Computed values

Q: What does LDA give for rhombohedral GaAlAu2O4 (R-3m)?
A: The computed Eg^dir is 1.582 eV.

Task: estimate the HISS result for orthorhombic SnSrS3 (Pnma) (using the CaSnS3 cell parameters).
Answer: computed Eg^dir 1.998 eV

Q: What does r²SCAN give for tetragonal VNbO5 (P4/nmm) (under an applied pressure of 6 GPa)?
A: The computed Eg^dir is 2.121 eV.

Q: What does HSE06 give for rhombohedral HgCaBr2 (R-3m) (using the CaHgI2 cell parameters)?
A: The computed Eg^dir is 4.517 eV.

Q: What does HSE06 give for Mg2AsN3 (Cmc21)?
A: The computed Eg^dir is 4.232 eV.

Task: estimate the HSE06 result for tetragonal ScRbO2 (I-42d) (under an applied pressure of 3 GPa).
Answer: computed Eg^dir 5.335 eV

Q: What does HSE06 give for tetragonal SnCaRb2Te4 (I-42m)?
A: The computed Eg^dir is 2.104 eV.

Task: estimate the mBJ result for tetragonal lithium orthoniobate (I-42m).
Answer: computed Eg^dir 6.114 eV

Q: What does LDA+U give for orthorhombic CuYBaSe3 (Cmcm) ((001)-plane biaxial strain: -3%, cell clamped out of plane)?
A: The computed Eg^dir is 1.229 eV.

Q: What does B3LYP give for orthorhombic Si4Ge3Sn (Pmm2) (+1.5% equibiaxial strain in (010))?
A: The computed Eg^dir is 1.724 eV.

Task: estimate the B1WC result for rhombohedral CrMg3O6 (R3) (using the Mg3MoO6 cell parameters).
Answer: computed Eg^dir 2.254 eV

Task: estimate the HSE06 result for hexagonal IrNaTe2 (P63/mmc) (-1.5% equibiaxial strain in (0001)).
Answer: computed Eg^dir 1.504 eV, ΔE vs. the undeformed cell 5.256 meV atom⁻¹ and average in-plane stress (σxx + σyy)/2 (tensile > 0) -2.187 GPa

Q: What does PBEsol give for the (001) facet of monoclinic IrAsTe (P21/c) (12.4-Å-thick slab)?
A: The computed Eg^dir is 0.206 eV.

Task: estimate the DD-r²SCANH result for tetragonal CZTS (I-4).
Answer: computed Eg^dir 1.180 eV

Task: estimate the PBEsol result for tetragonal InLi2Br3 (P-4m2) (under an applied pressure of 4 GPa).
Answer: computed Eg^dir 2.907 eV

Q: What does HSE06 give for rhombohedral Zn2Sn2SSe3 (R3m)?
A: The computed Eg^dir is 1.303 eV.

Q: What does PBEsol give for Pb6S3SeTe2 (C2/m) (+5.4% shear strain between [010] and [100]) (remark: doubtful: the gap is so narrow that the bands may be crossed or inverted)?
A: The computed Eg^dir is 0.234 eV.

Q: What does r²SCAN give for MgB2SeS3 (Cm) (+2.25% biaxial strain in the (100) plane)?
A: The computed Eg^dir is 2.477 eV.

Task: estimate the mTASK result for SrIn2I4 (C2/m) (-2.4% biaxial strain in the (010) plane, other dimensions held).
Answer: computed Eg^dir 3.619 eV

Q: What does PBE0@PBE give for a 2D slab of antimony telluride?
A: The computed Eg^dir is 1.673 eV.

Q: What does LDA give for hexagonal tin telluride (P63/mmc)?
A: The computed Eg^dir is 0.262 eV.
In the lab, SnTe (rock salt, Fm-3m) shows a band gap of 0.18 eV.

Q: What does PBEsol give for Mg3N2 (P-3m1)?
A: The computed Eg^dir is 1.653 eV.
When Mg3N2 (anti-bixbyite, Ia-3) is measured, the band gap is 2.8 eV.

Q: What does r²SCAN0+SOC give for monoclinic WO3 (P21/c) (+3% uniaxial strain along [010], other dimensions held)?
A: The computed Eg^dir is 3.834 eV, the ΔE vs. the undeformed cell is 4.228 meV atom⁻¹ and the uniaxial stress (tension positive) is 2.995 GPa.
As measured, unstrained WO3 (P21/c) has a smallest direct gap of 3.5 eV (direct optical gap, photoelectrochemical).

Task: estimate the HSE06 result for tetragonal cesium lead chloride (I4/mcm).
Answer: computed Eg^dir 3.085 eV